Experiment gives Cr2N (P-31m) a Young's modulus of 313.8 GPa (hexagonal), a density of 6.51 g/cm³ (hexagonal, theoretical) and a bulk modulus of 275 GPa (powder, synchrotron X-ray diffraction in a diamond anvil cell). When chromium heminitride (space group P-31m) is calculated with DFT (r2SCAN), the elastic shear modulus is 133 GPa, the Young's modulus is 320 GPa, the ν is 0.20, the theoretical density is 6.36 g/cm3, the bulk modulus is 178 GPa and the universal elastic anisotropy (AU) is 0.13. We ran DFT (r2SCAN) on Mn6CoOs2 (space group C2/m) and found that its elastic shear modulus is 72 GPa and its Young's modulus is 186 GPa.